At the r2SCAN+rVV10 level, CsKMg2P2 (space group P4mm) shows a calculated smallest valence-to-conduction band separation at the same k-point of 2.07 eV.

According to r²SCAN, ZnGa2SiO6 (space group Cmcm) has a calculated smallest valence-to-conduction band separation at the same k-point of 3.62 eV.

According to HSE, Ce2Te7O17Cl2 (space group P2/c) has a calculated smallest valence-to-conduction band separation at the same k-point of 2.76 eV, a calculated band gap with SOC of 2.62 eV and a calculated smallest direct gap including spin–orbit coupling (SOC) of 2.62 eV.

According to HSE, LaAlTe2 (space group Pm) has a calculated smallest valence-to-conduction band separation at the same k-point of 0.93 eV, a calculated band gap with SOC of 0.57 eV and a calculated smallest direct gap including spin–orbit coupling (SOC) of 0.86 eV.

At the r²SCAN level, AlAmTaO5 (space group C2/c) shows a calculated smallest valence-to-conduction band separation at the same k-point of 0.43 eV and a calculated band gap with SOC of 0.00 eV.

At the HSE level, LiCu(SO4)F (space group C2/c) shows a calculated smallest valence-to-conduction band separation at the same k-point of 4.39 eV.

According to HSE, BeAl2SiN4 (space group I-42m) has a calculated smallest valence-to-conduction band separation at the same k-point of 4.69 eV, a D_calc of 3.26 g cm⁻³ and an energy above the convex hull of competing phases of 53 meV atom⁻¹.

At the HSE level, ZnV2O(PO4)2 (space group Pnma) shows a calculated smallest valence-to-conduction band separation at the same k-point of 2.56 eV.

At the HSE level, BiGaCrO5 (space group C2/c) shows a calculated smallest valence-to-conduction band separation at the same k-point of 0.90 eV.

According to HSE, Rb3La(PO4)2 (space group P-3m1) has a calculated smallest valence-to-conduction band separation at the same k-point of 6.33 eV and a calculated band gap with SOC of 6.29 eV.

According to HSE, LaAsTe (space group Pnma) has a calculated smallest valence-to-conduction band separation at the same k-point of 0.47 eV.

At the r²SCAN level, Cs2CuF5 (space group P4/mmm) shows a calculated smallest valence-to-conduction band separation at the same k-point of 1.29 eV.

At the HSE level, Ra2BiNbO6 (space group R-3) shows a calculated smallest valence-to-conduction band separation at the same k-point of 3.36 eV, a calculated band gap with SOC of 2.84 eV and a calculated smallest direct gap including spin–orbit coupling (SOC) of 2.84 eV.

At the HSE level, monoclinic CuF2 shows a calculated smallest valence-to-conduction band separation at the same k-point of 4.90 eV.

At the HSE level, K2Cd(O2)(SeO4)2 (space group P-1) shows a calculated smallest valence-to-conduction band separation at the same k-point of 4.09 eV.

At the HSE level, Li2B2O4(OH)4 (space group P21/c) shows a calculated smallest valence-to-conduction band separation at the same k-point of 6.09 eV and a calculated band gap with SOC of 6.09 eV.

According to HSE, LiSrPuSe3 (space group P21/m) has a calculated smallest valence-to-conduction band separation at the same k-point of 1.66 eV.

According to r2SCAN+rVV10, C15H11N3O3 (space group Cc) has a calculated smallest valence-to-conduction band separation at the same k-point of 1.96 eV.

At the HSE level, AsP3 (space group Pm) shows a calculated smallest valence-to-conduction band separation at the same k-point of 0.51 eV, a calculated band gap with SOC of 0.39 eV and a calculated smallest direct gap including spin–orbit coupling (SOC) of 0.51 eV.

At the HSE level, TmY2N3 (space group P-3m1) (remark: 4f levels left out) shows a calculated smallest valence-to-conduction band separation at the same k-point of 1.56 eV.

At the GW (G0W0@r2SCAN) level, cubic Cs3Sb (space group Fm-3m) shows a calculated smallest valence-to-conduction band separation at the same k-point of 2.16 eV, a renormalisation factor Z at the valence-band maximum of 0.74, a quasiparticle weight at the conduction band minimum of 0.78, a calculated band gap with SOC of 1.77 eV and a calculated smallest direct gap including spin–orbit coupling (SOC) of 2.05 eV. Experiment gives it a band gap of 1.6 eV (DO3). Experiment gives Cs3Sb (alloy, Fd-3m) a band gap of 1.6 eV (300 K).

At the r2SCAN+U level, RbLi2FeO3 (space group Cmcm) shows a calculated smallest valence-to-conduction band separation at the same k-point of 3.27 eV.

According to r2SCAN+rVV10, Cs2PaI5Cl (space group I4mm) has a calculated smallest valence-to-conduction band separation at the same k-point of 1.18 eV and a calculated band gap with SOC of 0.96 eV.

According to HSE, AgCu2InF8 (space group I-4) has a calculated smallest valence-to-conduction band separation at the same k-point of 2.70 eV.